V5MoFe4 [P4/mmm], (110) surface, 4.1 Å film by PBEsol+DMFT => electronic specific heat coefficient 58.85 mJ/(mol K²)
MnRuO₃(SO₄) [P1̄] by PET-OMat, harmonic, at constant volume, on a structure that the potential relaxed and DFT didn't => MLIP harmonic CV(298 K) 175 J/(mol K)
HfVSi₂C₄ [P3m1] by PBEsol+DMFT => electronic specific heat coefficient 4.968 mJ/(mol K²)
rock-salt TiC [Fm-3m] by r2SCAN => average linear CTE at 300 K 5.633 ppm/K, mean Gruneisen parameter ⟨γ⟩ (300 K) 1.590, Cp(300 K) 34.42 J/(mol K), S_298.15 24.56 J/(mol K); vs lab value: linear thermal expansion coefficient = 7.4 10⁻⁶/K (fcc), heat capacity = 33.88 J/(mol K) (300 K), standard entropy = 24.2 J/(mol K) (298 K)
CaCuGe₃ (calcium copper germanide) [I4mm] by r2SCAN => formation energy relative to the convex hull 94 meV atom⁻¹, cohesive energy per atom 3.80 eV per atom, DOS at the Fermi level 0.22 per eV per atom, γ_bare 2.60 mJ/(mol K²), calculated density 5.61 g cm⁻³
HgPtAsO6 [P-31c] by r2SCAN => formation energy relative to the convex hull 58 meV atom⁻¹, cohesive energy per atom 3.67 eV per atom, DOS at the Fermi level 0.20 per eV per atom, γ_bare 4.32 mJ/(mol K²), calculated density 8.67 g cm⁻³, formation enthalpy with spin-orbit coupling -0.785 eV per atom
intermetallic Pd₃AuBi [P2₁/m] by r2SCAN => formation energy relative to the convex hull 23 meV atom⁻¹, cohesive energy per atom 3.79 eV per atom, DOS at the Fermi level 0.43 per eV per atom, γ_bare 5.05 mJ/(mol K²), calculated density 13.84 g cm⁻³, formation enthalpy with spin-orbit coupling -0.142 eV per atom
AgAl3As2Te2 [P-4m2] by r2SCAN+rVV10 => S_vib at 50 K 46.4 J/(mol K), S_vib at 100 K 108.8 J/(mol K), S_vib at 200 K 207.2 J/(mol K), S_vib at 298 K 276.8 J/(mol K), S_vib at 600 K 409.6 J/(mol K), S_vib at 1000 K 509.6 J/(mol K)
SrO2 [I4/mmm] by r2SCAN, harmonic, at constant volume => constant-volume heat capacity at 298 K (r2SCAN, harmonic approximation) 63.9 J/(mol K); vs lab value: heat capacity = 16.5 cal/(mol K) (298.15 K)
ordered Ni₃Te₁.₅Se₀.₅ [R3] by PBEsol+DMFT => electronic specific heat coefficient 6.850 mJ/(mol K²)
intermetallic NbPt₁₂In₃ [P4/mmm] by r2SCAN => formation energy relative to the convex hull 0.0 meV atom⁻¹, cohesive energy per atom 5.65 eV per atom, DOS at the Fermi level 0.53 per eV per atom, γ_bare 20.2 mJ/(mol K²), calculated density 17.97 g cm⁻³, formation enthalpy with spin-orbit coupling -0.508 eV per atom
diiron arsenide (Fe2As) [P4/nmm] by r2SCAN => formation energy relative to the convex hull 42 meV atom⁻¹, cohesive energy per atom 4.10 eV per atom, DOS at the Fermi level 0.43 per eV per atom, γ_bare 3.06 mJ/(mol K²), calculated density 7.39 g cm⁻³
gamma''-NbNi₃, -2% uniaxial strain along [001] by PBEsol+DMFT => electronic specific heat coefficient 4.724 mJ/(mol K²)
Ce3Pr2NdN6 [C2/m] by r2SCAN => formation energy relative to the convex hull 0.0 meV atom⁻¹, DOS at the Fermi level 0.52 per eV per atom, γ_bare 14.8 mJ/(mol K²), calculated density 7.67 g cm⁻³, total magnetic moment without the 4f contributions of Pr and Nd 0.00 μB per formula unit
ordered Pd₄Te₀.₅Se₀.₅ [C2] by PBEsol+DMFT => electronic specific heat coefficient 7.885 mJ/(mol K²)
RbCaFe₂Cl₈ (rubidium calcium iron chloride) [C2/m] by r2SCAN+U+rVV10 => formation energy relative to the convex hull 88 meV atom⁻¹, DOS at the Fermi level 0.72 per eV per atom, γ_bare 20.4 mJ/(mol K²), calculated density 2.48 g cm⁻³
intermetallic Ni₅IrPt₆ [Immm] by r2SCAN => formation energy relative to the convex hull 35 meV atom⁻¹, cohesive energy per atom 5.46 eV per atom, DOS at the Fermi level 0.94 per eV per atom, γ_bare 26.5 mJ/(mol K²), calculated density 17.08 g cm⁻³, formation enthalpy with spin-orbit coupling -0.079 eV per atom
Hf₂ZrNi₄Sb₄ (hafnium zirconium nickel antimonide) [I4̄2m] by r2SCAN => S_vib at 50 K 30 J/(mol K), S_vib at 100 K 113 J/(mol K), S_vib at 200 K 261 J/(mol K), S_vib at 298 K 361 J/(mol K), S_vib at 600 K 547 J/(mol K), S_vib at 1000 K 685 J/(mol K)
intermetallic SrAuIn [Pnma] by r2SCAN => Cv (T = 50 K) 44.4 J/(mol K), Cv (T = 100 K) 64.5 J/(mol K), Cv (T = 200 K) 72.0 J/(mol K), Cv (T = 298 K) 73.5 J/(mol K), Cv (T = 600 K) 74.4 J/(mol K), Cv (T = 1000 K) 74.7 J/(mol K)
intermetallic In₂FeRuGa₂ [Amm2] by PBEsol+DMFT => electronic specific heat coefficient 24.828 mJ/(mol K²)
intermetallic Au₆ZnAl [I4/mmm] by r2SCAN => formation energy relative to the convex hull 29 meV atom⁻¹, cohesive energy per atom 3.37 eV per atom, DOS at the Fermi level 0.24 per eV per atom, γ_bare 4.56 mJ/(mol K²), calculated density 15.89 g cm⁻³, formation enthalpy with spin-orbit coupling -0.178 eV per atom
intermetallic Mo₂Ni₆Rh [C2/m] by r2SCAN => formation energy relative to the convex hull 29 meV atom⁻¹, cohesive energy per atom 5.01 eV per atom, DOS at the Fermi level 0.59 per eV per atom, γ_bare 12.60 mJ/(mol K²), calculated density 10.09 g cm⁻³
FeV₃S₆ (iron vanadium sulfide) [P6₃22] by r2SCAN => formation energy relative to the convex hull 59 meV atom⁻¹, cohesive energy per atom 4.65 eV per atom, DOS at the Fermi level 0.41 per eV per atom, γ_bare 9.8 mJ/(mol K²), calculated density 4.10 g cm⁻³
Nb2Co2AlBi [I-42d] by r2SCAN => Cv (T = 50 K) 27.0 J/(mol K), Cv (T = 100 K) 76.8 J/(mol K), Cv (T = 200 K) 122.4 J/(mol K), Cv (T = 298 K) 136.2 J/(mol K), Cv (T = 600 K) 146.4 J/(mol K), Cv (T = 1000 K) 148.2 J/(mol K)
CaNi₃B₂ (calcium nickel boride) [P6₄22] by r2SCAN => formation energy relative to the convex hull 21 meV atom⁻¹, cohesive energy per atom 5.10 eV per atom, DOS at the Fermi level 0.30 per eV per atom, γ_bare 4.26 mJ/(mol K²), calculated density 6.13 g cm⁻³
Au₅Zn₈ with 3/10 substitution of Au atoms by Ni by r2SCAN => relative volume of formation -2.06 %, formation energy relative to the pure elements -0.204 eV/atom, energy relative to the lowest-energy decomposition products 0.0047 eV/atom
rock-salt barium oxide (BaO) by harmonic phonons in HSE06 (as a correction to r2SCAN's) => vibrational entropy at 298 K (HSE06) 73.0 J/(mol K), heat capacity at 298 K in the harmonic approximation (HSE06) 47.0 J/(mol K), first phononic band gap edge ratio ω_top/ω_bottom from HSE06 (1 when there is no gap) 1, highest Γ-point phonon frequency without LO-TO splitting (HSE06) 96 cm⁻¹, HSE06 imaginary soft-mode frequency (most negative value, 0 if none) 0 cm⁻¹, minimum Γ-point optical mode frequency with the HSE06 hybrid functional (imaginary modes negative) 96 cm⁻¹; vs lab value: standard entropy = 72.07 J/(mol K) (298 K), heat capacity = 47.45 J/(mol K) (298 K), highest zone-centre phonon = 146 cm⁻¹ (infrared TO mode)
intermetallic ZnGaAl₃ [P2₁/m] by r2SCAN => formation energy relative to the convex hull 94 meV atom⁻¹, cohesive energy per atom 2.92 eV per atom, DOS at the Fermi level 0.37 per eV per atom, γ_bare 4.35 mJ/(mol K²), calculated density 4.38 g cm⁻³
Ag3Cl8 [C2/m] by r2SCAN+rVV10 => formation energy relative to the convex hull 45 meV atom⁻¹, cohesive energy per atom 2.28 eV per atom, DOS at the Fermi level 0.11 per eV per atom, γ_bare 2.9 mJ/(mol K²), calculated density 3.73 g cm⁻³
YZrZn17 [R3m] by r2SCAN => formation energy relative to the convex hull 3 meV atom⁻¹, cohesive energy per atom 2.07 eV per atom, DOS at the Fermi level 0.18 per eV per atom, γ_bare 8.2 mJ/(mol K²), calculated density 7.50 g cm⁻³
ZrNi₄P₂ (zirconium nickel phosphide) [P4₂/mnm] by r2SCAN => S_vib at 50 K 9.1 J/(mol K), S_vib at 100 K 44.8 J/(mol K), S_vib at 200 K 122.5 J/(mol K), S_vib at 298 K 181.3 J/(mol K), S_vib at 600 K 296.1 J/(mol K), S_vib at 1000 K 383.6 J/(mol K)
Fe₃NiSi₄ (iron nickel silicide) [R3] by PBEsol+DMFT => electronic specific heat coefficient 35.072 mJ/(mol K²)